Calculated properties

At the DFT-r2SCAN level, Ca2MgPAs (space group Cmc21, no. 36) (+2.4% biaxial (010) strain at constant perpendicular cell length) shows a low-frequency dielectric constant of 15.7.
According to HSE06 + SOC, holes in the valence band of YOF (space group Pnma, no. 62) has a thermopower S with 1e+18 carriers/cm³ at 900 K of 858 uV/K, a thermopower S with 1e+19 carriers/cm³ at 900 K of 660 uV/K, a thermopower S with 1e+20 carriers/cm³ at 900 K of 462 uV/K and a thermopower S with 1e+21 carriers/cm³ at 900 K of 268 uV/K.
At the DFT-r2SCAN level, a neutral vacancy on the F sublattice (V_F) in tetragonal LaOF (F-rich limit) shows a defect formation energy (no ionic relaxation) of 6.71 eV and a change in total magnetic moment of 1 μ_B.
According to DFT-r2SCAN, Zr6Ir5Pd (space group P2/m, no. 10) has an average partial charge on zirconium by Bader partitioning of 1.67 e, an average partial charge on iridium by Bader partitioning of -1.78 e and an average partial charge on palladium by Bader partitioning of -1.13 e.
According to DFT-r2SCAN, FeIr2 (space group Cmcm, no. 63) has an elastic tensor component C44 of 78.3 GPa, an elastic tensor component C55 of 127 GPa and an elastic tensor component C66 of 141 GPa.
According to r²SCAN shifted to the HSE06 gap, Na3TcO5 (space group P3121) has a direct optical absorption onset E_onset at 1 μm⁻¹ of 3.08 eV, a calculated blueshift of the absorption onset from the bandgap of 0.04 eV, a direct optical absorption onset E_onset at 10 μm⁻¹ of 3.71 eV, a coefficient of direct absorption for 589 nm light of 0.00 per μm and an ideal solar cell efficiency for a 0.5 μm thick absorber with direct absorption only of 3.1 %.
At the DFT-r2SCAN level, MgRuGa (space group Amm2, no. 38) shows a formation enthalpy of -0.26 eV atom⁻¹.
According to PET-MAD-S 1.6 (machine-learned potential), CdHg2Zn3Se6 (space group Pmm2) has a formation enthalpy of -0.63 eV atom⁻¹.
Experiment gives Zn2TiO4 (cubic inverse spinel, Fd-3m) an optical gap of 3.56 eV (direct Tauc plot, phase assigned within multiphase powder, diffuse reflectance Tauc plot). According to GW (G0W0@r²SCAN), Zn2TiO4 (space group P4322, no. 95) has a calculated minimum direct energy gap of 4.57 eV, a Z(VBM) of 0.76, a spectral weight of the quasiparticle peak at the CBM of 0.75, a calculated Eg (with SOC) of 4.56 eV and a calculated direct gap Eg,dir with spin-orbit coupling included of 4.56 eV.
According to HSE06 + SOC, Pb6Se5 (space group C2/m, no. 12) has a S_undoped(300 K) with DOS scattering of 13 uV/K, a S_undoped(600 K) with DOS scattering of 18 uV/K and a S_undoped(900 K) with DOS scattering of 20 uV/K.
Experimentally, CdGa2Se4 (I-4) has a volume of 25.28 Å³/atom (diffraction). According to TM, CdGa2Se4 (space group P-42m, no. 111) has an average volume per atom of 25.4 A^3/atom.
According to DFT-r2SCAN, Cu4AgAl3 (space group Pmma) has a shear modulus μ of 56.8 GPa, a modulus of elasticity in tension of 149 GPa, a Poisson's coefficient ν of 0.32, a mass per unit volume of 6.92 g/cc, a B of 135 GPa and a universal anisotropy of 0.74.
According to r²SCAN+rVV10 shifted to the HSE06 gap, Hg2SiSe4 (space group I-4, no. 82) has a refractive index extrapolated to infinite wavelength of 2.88, an electronic part of the relative permittivity (εel) of 8.31, a n(589 nm) of 3.32, a birefringence in the long-wavelength limit of 0.146, an optical birefringence at 589 nm of 0.232 and a direct optical absorption onset E_onset at 1 μm⁻¹ of 1.76 eV.
According to DFT-r2SCAN, Sr3BiAlO6 (space group P21/c) (at 600 K) has a lattice heat conductivity of 2.0 W/(m·K), a κ_lat without phonon-isotope scattering of 2.0 W/(m·K), a phonon thermal conductivity κph in grains of size 100 nm of 1.7 W/(m·K), a phononic thermal diffusivity of 0.76 mm²/s, a volumetric heat capacity at constant volume of 2.64 MJ/(m³ K) and a specific-heat-weighted anharmonic phonon linewidth in percent of frequency of 5.6.
According to DFT-r2SCAN, Pt3Zn4 (space group R-3m) has a formation enthalpy of -0.52 eV atom⁻¹.
According to r²SCAN+rVV10 with HSE06 band edges, a vertical HfS3/MoS2 heterostructure of monolayers has a conduction band offset of HfS3 with respect to MoS2 of -0.461 eV.
At the HSEsol level, NaCrSi2O6 (space group C2/c) shows a net magnetic moment μ of 0.30 Bohr magnetons per atom.
According to r²SCAN+rVV10 with HSE06 band edges, MgO2H2(0001) (P-3m1) with a TiN(100) (Fm-3m) overlayer (remark: this method failed a lab check: a barrier's change between two metals on one substrate) has an n-type Schottky barrier of 2.47 eV and a p-type Schottky barrier of 4.08 eV.
At the DFT-r2SCAN level, a neutral Ga vacancy (site 3 of 5) in Ga5AlN4As2 (space group Cm) (36-atom cell) (remark: doubtful: the result may have an error that comes from the set-up or the analysis) shows a mean outward displacement of first-shell atoms from the defect site of 0.261 Å.
At the r²SCAN+rVV10 level, a-(HfO2)0.85(BaO)0.15 (remark: a learned potential made the glass) shows a κ_min (Cahill-Pohl, 300 K) of 0.80 W/(m·K), a high-temperature minimum thermal conductivity (Cahill model) of 0.87 W/(m·K), a longitudinal speed of sound of 4.34 km s⁻¹ and a shear-wave velocity VS of 2.27 km s⁻¹.
According to DFT-r2SCAN, Ba3BiRuIrO9 (space group Cc) has a convex hull distance ΔE_hull of 11 meV/atom, an energy of cohesion of 5.12 eV atom⁻¹, a mass per unit volume of 7.78 g/cc and a ΔEf with SOC of -1.938 eV atom⁻¹.
Experimentally, SrCu9Ge4 (I4/mcm) has a volume of 14.55 Å³/atom (diffraction). At the DFT-r2SCAN level, SrCu9Ge4 (space group I4/mcm) shows an average volume per atom of 14.3 A^3/atom.
According to r²SCAN+rVV10, K2VTe3 (space group P-1) has a Te 5p orbital occupancy per atom of 4.7 and a centroid of the occupied Te 5p PDOS (E_VBM = 0) of -1.86 eV.
According to r²SCAN with HSE06 band edges, N on the O site (N_O) in K2Cd(SeO3)2 (space group R-3m, no. 166) has a free-to-bound emission linewidth at 300 K (electron capture in charge state 0) of 0.61 eV.
At the r²SCAN+U level, NiMn(PO4)2 (space group P21/m, no. 11) shows a convex hull distance ΔE_hull of 48 meV/atom and a mass per unit volume of 3.95 g/cc.
According to DFT-PBEsol, TiTaNi5Pt (space group Pmm2, no. 25) has an elastic Debye temperature θD of 368.3 K.
According to DFT-r2SCAN, PrNdPm2N4 (space group P2/m, no. 10) has a mh* along b of 0.47 mₑ, a hole effective mass along [101] of 0.47 mₑ and a hole effective mass along [10−1] of 0.49 mₑ.
At the r²SCAN with HSE06 band edges level, Eu on Zn's site in Zn2Si2As3P (space group C2) shows a number of unpaired electrons in the +1 charge state of 6 and a number of unpaired electrons in the 0 charge state of 7.
At the DFT-HSE06 level, electrons in the conduction band of NdAlO3 perovskite (space group R-3c, no. 167) shows a peak relaxation-time-normalized power factor at 300 K of 8.4 ×10¹⁰ W/(m K² s), a peak relaxation-time-normalized power factor at 600 K of 22 ×10¹⁰ W/(m K² s) and a peak relaxation-time-normalized power factor at 900 K of 39 ×10¹⁰ W/(m K² s).
At the r²SCAN+rVV10 level, amorphous Ga37Mg29In28Sn6 oxide (remark: a learned potential made the glass; this method failed its lab check; its conductivities tend to be low) shows an Allen–Feldman κ at 100 K of 0.441 W/(m·K), an Allen–Feldman κ at 150 K of 0.602 W/(m·K), an Allen–Feldman κ at 200 K of 0.714 W/(m·K), an Allen–Feldman κ at 250 K of 0.791 W/(m·K), an Allen–Feldman κ at 400 K of 0.911 W/(m·K) and an Allen–Feldman κ at 500 K of 0.946 W/(m·K).
According to r²SCAN+rVV10, VSb3Se8 (space group R-3m, no. 166) (at 600 kelvin) (remark: metallic, and in good metals electrons carry most of the heat; the lattice part leaves out scattering by electrons, so may be too high) has a κL ∥ a (within one 100 nm grain) of 3.0 W/(m·K), a κL ∥ b (within one 100 nm grain) of 3.0 W/(m·K) and a single-grain lattice thermal conductivity κl (c axis, 100 nm grain) of 0.45 W/(m·K).
At the DFT-r2SCAN level, Sm2ZrS5 (space group Pnma) shows an elastic tensor component C44 of 54.9 GPa, an elastic tensor component C55 of 44.3 GPa and an elastic tensor component C66 of 51.3 GPa.